Simulation summary

Crystal	Space group	Case	Theory	Remark	Result	expt.
Ga2AlN3	P3m1	+2% biaxial strain in the (0001) plane, other dimensions held	GW (G0W0 from HSE06)	-	theoretical bandgap energy 4.1 eV	Ga2AlN3 (alloy, P63mc): band gap 4.09 eV (film, photoluminescence peak)
BeP2	P4_12_12, #92	at 300 kelvin	r2SCAN meta-GGA	-	lattice contribution to the thermal conductivity along a within one grain of size 100 nm 19 W/m·K; phonon thermal conductivity in the b direction inside one 100 nm grain 19 W/m·K; single-grain lattice thermal conductivity κ_l (c axis, 100 nm grain) 11 W/m·K	-
AsF5	P63/mmc	(0001) surface	r2SCAN+rVV10	-	surface energy σ 0.1 J m-2	-
CdGaAsS	R3m, #160	arsenic vacancy (V(As))	DD-RSH-CAM	further charges may be stable	transition level ε(3+/1+) measured from the VBM 0.62 eV; transition level ε(3+/1+) measured down from the CBM 1.01 eV; transition level ε(1+/0) measured from the VBM 1.19 eV; transition level ε(1+/0) measured down from the CBM 0.44 eV; transition level ε(0/1−) measured from the VBM 1.44 eV; transition level ε(0/1−) measured down from the CBM 0.19 eV	-
α-FeSO4	Cmcm, #63	-	r2SCAN+U	-	Curie–Weiss temperature -31 K	Curie-Weiss temperature -30.5 K (orthorhombic)
Sc6Rh5Al	Immm, #71	-	r2SCAN meta-GGA	-	mean Bader atomic volume of scandium 10.4 Å3; mean Bader atomic volume of rhodium 24.3 Å3; mean Bader atomic volume of aluminum 19.9 Å3	-
Dy3FeGaS7	P6_3, #173	-	r2SCAN meta-GGA	4f levels left out	density 5.66 g/cm^3	-
Hg2IrBr8	C2/m, #12	-	r2SCAN+rVV10	-	mean Bader atomic volume of mercury 21.4 Å3; mean Bader atomic volume of iridium 15.8 Å3; mean Bader atomic volume of bromine 33.0 Å3	-
Au5InSb2	P21/m	-	r2SCAN meta-GGA	-	N(E_F) 0.29 per eV per atom	-
Sc4NiCu3	P4/mmm, #123	-	r2SCAN+rVV10	-	ΔE_f -0.3 eV atom⁻¹	-
DyNbO4	C2/c, #15	at 600 kelvin	r2SCAN meta-GGA	-	phonon thermal conductivity along the a axis 2.9 W/m·K; κ_L along b 2.4 W/m·K; κ_lat (c axis) 3.0 W/m·K	-
ReCo2Pt	I-4m2, #119	-	r2SCAN meta-GGA	-	density 16.12 g/cm^3; atomization energy per atom 5.61 eV atom⁻¹; DOS(E_F) 0.682 per eV per atom	-
TaAsO5	P4/n, #85	-	HSE06+BSE	-	E_B of the lowest-lying direct exciton 1.044 eV; real part of the complex refractive index at 589 nm with excitonic effects 2.044	-
Ca6Mg2N	Fm-3m, #225	-	r2SCAN meta-GGA	-	interband contribution to ε_2 at 0.5 eV 31; interband contribution to ε_2 at 0.75 eV 9.7; interband contribution to ε_2 at 1 eV 8.9; interband contribution to ε_2 at 1.25 eV 19; interband contribution to ε_2 at 1.5 eV 18; interband contribution to ε_2 at 2 eV 7.0	-
alpha-Al2O3	R-3c	Hf on Al's site next to Hf on Al's site	HSE06 hybrid DFT	-	transition level ε(2+/1+) measured from the VBM 5.39 eV; transition level ε(2+/1+) measured down from the CBM 2.72 eV; transition level ε(1+/0) measured from the VBM 6.07 eV; transition level ε(1+/0) measured down from the CBM 2.03 eV; transition level ε(0/1−) measured from the VBM 7.02 eV; transition level ε(0/1−) measured down from the CBM 1.09 eV	-
Os2Al2Si	I4/mmm, #139	-	r2SCAN meta-GGA	-	density 11.58 g/cm^3; energy relative to the most stable decomposition products 89 meV per atom; atomization energy per atom 6.08 eV atom⁻¹; DOS(E_F) 0.04 per eV per atom	-
beta-Si3N4	-	carbon–hafnium complex (C(Si)–Hf(Si))	HSE06 hybrid DFT	-	spin magnetic moment in the +1 charge state 1 μB; spin magnetic moment in the 0 charge state 0 μB; spin magnetic moment in the -1 charge state 1 μB; spin magnetic moment in the -2 charge state 0 μB; spin magnetic moment in the -3 charge state 1 μB	-
Fr3AuS2	R-3c, #167	-	HSE06 hybrid DFT	-	theoretical bandgap energy 2.6 eV	-
Rb4Au6S5	P-62c	-	r2SCAN+rVV10	-	m*_DOS (electrons) 0.35 m_0; N_C (300 K) 5.2e+18 cm⁻³; gap to the next-higher conduction band 1.32 eV; effective mass of holes 3.9 m_0; m_h* (DOS) 6.3 m_0; VB effective density of states at 300 K 4e+20 cm⁻³	-
MgTiFe4	F-43m	-	DFT-LDA	-	longitudinal wave velocity of the polycrystalline aggregate 6.893 km s⁻¹; v_t (polycrystal) 3.805 km s⁻¹; Θ_D (elastic) 553.3 K	-
β-Nb2N	-	-	optB88-vdW	doubtful: it includes the strain energy of another functional's geometry	ΔE_f -1.0 eV atom⁻¹	formation enthalpy -255.6 kJ/mol (298.15 K, combustion bomb calorimetry)
TlUS3	Pm-3m, #221	-	r2SCAN+rVV10	has imaginary modes	minimum phonon frequency (negative if imaginary) -66 cm^-1; frequency of the highest phonon mode 437 cm^-1; highest long-wavelength LO phonon frequency ω_LO 397 cm^-1	-
La3MgAlS7	P6_3, #173	-	r2SCAN meta-GGA	-	mean net atomic charge of La from Bader analysis 1.97 e; mean net atomic charge of Mg from Bader analysis 1.69 e; mean net atomic charge of Al from Bader analysis 2.35 e; mean net atomic charge of S from Bader analysis -1.42 e	-
Au2(Se2O5)(SeO3)2	C2/c, #15	gold vacancy (V(Au)), 4c site (0.25, 0.25, 0)	r2SCAN with HSE06 band edges	further charges may be stable	E_ZPL (hole capture, initial charge 0) 1.55 eV; Franck–Condon shift for hole capture at charge 0 1.30 eV	-
Fm-3m RbF(100) on P63/m Si3N4(10-10)	-	-	r2SCAN+rVV10 with HSE06 band edges	-	VBO (RbF relative to Si3N4) -3.60 eV; CBO (RbF relative to Si3N4) -1.65 eV	-
Pd6Au5Al	Immm, #71	-	r2SCAN meta-GGA	-	ħω_p (intraband, unscreened) 5.62 eV; minimum unscreened ħω_p over polarizations 5.53 eV; quasi-static Q_LSPR (−ε_1/ε_2) at 633 nm 0.48; solar absorptance of an opaque sample 36 %; T_vis of a 10 nm film 27 %; bandwidth of hyperbolic dispersion 0.00 eV	-
SrPbSe2	R-3m	-	WC	doubtful: it includes the strain energy of another functional's geometry	ΔE_f -1.3 eV atom⁻¹	-
hexagonal Pd2Ge	P-62m	-	r2SCAN + SOC	The undoped crystal's own electrons and holes change the coefficient by 10 μV/K or more up to 10²¹ per cm³ at 300 K, up to 10²¹ at 600 K and up to 10²¹ at 900 K, and the second set's often at heavier doping and lower temperature too. Those values hang on the overlap, and on giving electrons and holes the same relaxation time. HSE06 gives these bands no gap	intrinsic S at 300 K 3 μV K⁻¹; intrinsic S at 600 K 6 μV K⁻¹; intrinsic S at 900 K 10 μV K⁻¹	-
Hf4C2BiSb	P-6m2, #187	-	r2SCAN meta-GGA	-	shear modulus of elasticity 64.3 GPa; Young's modulus 168 GPa; Poisson ratio 0.31; density 12.5 g/cm^3; bulk modulus 144 GPa; elastic anisotropy index Aᵁ 0.78	-
InGaAl3N5	Imm2, #44	-	PET-OMat-S (machine-learned potential)	-	B_0 170 GPa	-
TbTaO4	C2/c	at 300 K	r2SCAN meta-GGA	-	median MFP of heat-carrying phonons 23 nm; median v_g of heat-carrying phonons 2.7 km s⁻¹; median heat-carrier lifetime 7.5 ps	-
MgGaAlO4	Imma	on the lattice of MgInAlO4	MACE-MPA-0 (machine-learned potential)	-	lowest q = 0 optical phonon frequency ν_opt (minus sign if imaginary) 125.6 cm^-1	-